| Crystal | Symmetry | Case | Theory | Remark | Result | lab value |
|---|---|---|---|---|---|---|
| monoclinic C$_6$H$_4$CaN$_2$O$_5$ | P2$_1$/c, monoclinic | - | r2SCAN+rVV10 shifted to the HSE06 gap | - | absorption threshold for vertical transitions at α = 1 μm⁻¹ 4.34 eV; calculated absorption threshold measured from the band-gap energy 0.19 eV; absorption threshold for vertical transitions at α = 10 μm⁻¹ 4.64 eV; absorption coefficient at 589 nm from direct transitions 0.00 per μm; photovoltaic efficiency limit of a 0.5 μm film from direct optical transitions 0.0 % | - |
| orthorhombic ordered In$_{0.5}$Al$_{0.5}$ | Pmmn, orthorhombic | - | HSE06 | - | calculated electronic band gap 0.00 eV | - |
| orthorhombic Hg$_2$MgSe$_3$ | Imm2, orthorhombic | $\mathrm{Hg_{Se}}$, site 4d at 0 0.16 0.25, in the growth that favours it most | r2SCAN+rVV10 with HSE06 band edges | - | ΔH$_f$ (E$_F$ = E$_{VBM}$ + E$_g$/2) 0.68 eV | - |
| spinel In$_2$MnO$_4$ | - | - | r2SCAN+U | - | band gap pressure coefficient 5.0 meV/GPa; calculated hydrostatic deformation potential of the gap (dE_g/dlnV) -0.75 eV; calculated rate of change of the minimum vertical gap with the natural logarithm of volume -0.75 eV; d ln μ/d ln V of the magnetic moment μ 0.03; bulk modulus 150 GPa | - |
| orthorhombic Li$_2$Mg$_2$O$_{12}$S$_3$ | Pbcn, orthorhombic | $\mathrm{V_{Li}}$ | HSE06 | further charges may be stable | (0/1-) thermodynamic transition level above the valence band edge 0.74 eV; (0/1-) thermodynamic transition level below the conduction band edge 7.03 eV | - |
| cubic ReTi$_2$W | Fm-3m, cubic | - | r2SCAN | - | ΔE$_f$ -0.13 eV atom⁻¹ | - |
| hexagonal AsNaSr | P-62m, hexagonal | - | r2SCAN and r2SCAN+rVV10 | - | ε$_s$ 15.4 | - |
| orthorhombic AsS$_3$Sc | Pnma, orthorhombic | excess electron self-trapped as a small polaron | r2SCAN+rVV10 | no self-trapped carrier was found | trapping energy E$_{trap}$ 0.00 eV | - |
| tetragonal Ag$_2$GeMgO$_4$ | I-4, tetragonal | - | r2SCAN+SOC | The undoped crystal's own electrons and holes change the coefficient by 10 μV/K or more up to 10¹⁸ per cm³ at 600 K and up to 10²⁰ at 900 K, and the second set's often at heavier doping and lower temperature too. Those values, of which some even have their sign reversed, hang on the gap, and on giving electrons and holes the same relaxation time. r2SCAN usually makes a gap too narrow. HSE06 gives these bands a gap of 1.93 eV | thermoelectric power of the undoped crystal at 600 K with density-of-states scattering -586 μV K⁻¹; thermoelectric power of the undoped crystal at 900 K with density-of-states scattering -373 μV K⁻¹ | - |
| monoclinic Cd$_5$MgS$_4$SeTe | Cm, monoclinic | - | mBEEF | - | conduction-band effective mass 0.18 m0 | - |
| tetragonal GeO$_4$Pt | I4$_1$md, tetragonal | - | r2SCAN | - | D$_{calc}$ 9.05 g/cc; energy above the convex hull of competing phases 0 meV per atom; E$_{coh}$ 4.67 eV atom⁻¹ | - |
| monoclinic Se$_3$V | P2$_1$/m, monoclinic | - | r2SCAN+rVV10 | - | avg. Bader charge (V) 1.40 e; avg. Bader charge (Se) -0.47 e | - |
| beta-silicon nitride | - | $\mathrm{P_{Si}}$–$\mathrm{Ti_{Si}}$ center | PBE0 | some electrons of P_Si–Ti_Si(-4) may be the host's own; P_Si–Ti_Si(-4) may not be converged; some electrons of P_Si(-3) may be the host's own | complex binding energy for $\mathrm{P_{Si}}$ (q = -3) + $\mathrm{Ti_{Si}}$ (q = -1) -> ($\mathrm{P_{Si}}$–$\mathrm{Ti_{Si}}$) (q = -4) (> 0 is attractive) -0.91 eV | - |
| monoclinic O$_4$RuTl | P2, monoclinic | - | r2SCAN | - | D$_{calc}$ 7.94 g/cc; energy above the convex hull of competing phases 27 meV per atom; E$_{coh}$ 4.22 eV atom⁻¹; DOS at E$_F$ 0.10 per eV per atom | - |
| orthorhombic calcium fluoride (CaF$_2$) | Pnma, orthorhombic | $\mathrm{Sc_{Ca}}$, 1 in 8 | SOGGA11-X | - | calculated largest spacing between adjacent energy levels near the Fermi level 7.816 eV; calculated electronic gap between occupied and empty levels 4.171 eV; net spin magnetization integrated over the cell 1 μ_B; maximum spin magnetic moment on a single atom 0.832 μ_B | undoped CaF2 (Fm-3m): optical gap = 11.11 eV (single crystal, synchrotron normal-incidence reflectance) |
| trigonal Co$_2$GaGe$_2$ | P-3m1, trigonal | - | r2SCAN | - | electronic DOS at the Fermi energy 0.30 per eV per atom | - |